First-principles data

crystal	space group	theory	bulk modulus B0 [GPa]	experimental value
beta-NaFeO2-type MgSnN2	-	r²SCAN	133	-
BiAlS2 (bismuth aluminum sulfide)	P2/c	r²SCAN	77	-
La3Ni3Si7 (lanthanum nickel silicide)	Amm2	r²SCAN	115	-
In3Ga3Al2Sb8 (indium gallium aluminum antimonide)	R3m	GGA-PBEsol	48	-
Br1 Cl3 Cs1 Re1	Ama2	r2SCAN+rVV10	18	-
eitelite Na2Mg(CO3)2	-	PET-MAD, Reuss's bound at 300 K, on a structure that the potential relaxed and DFT didn't	61	bulk modulus = 71.1 GPa (single crystal, synchrotron single-crystal XRD in a diamond-anvil cell to 13.7 GPa)
Ba2InGa3	Cm	r²SCAN	37	-
Sc2ZnGa2	P4/mbm	r²SCAN	88	-
BaPd3Sn2	P6mm	r²SCAN	85	-
KCuC2 (potassium copper carbide)	P4/mmm	SevenNet-0 (machine-learned potential)	32	-
SrHf4S8	R-3m	r²SCAN	44	-
Ca3Mg2Li2P4	P-3m1	GGA-PBEsol	56	-
W4NiGaS8 (tungsten nickel gallium sulfide)	F-43m	GGA-PBEsol	148	-
Ba3GaSn2O9	P-3m1	r²SCAN	151	-
Ba2TiRuO6 (barium titanium ruthenium oxide)	Fm-3m	SevenNet-0 (machine-learned potential)	151	-
Ba1 Ge1 O6 Te1	P312	r2SCAN+rVV10	110	-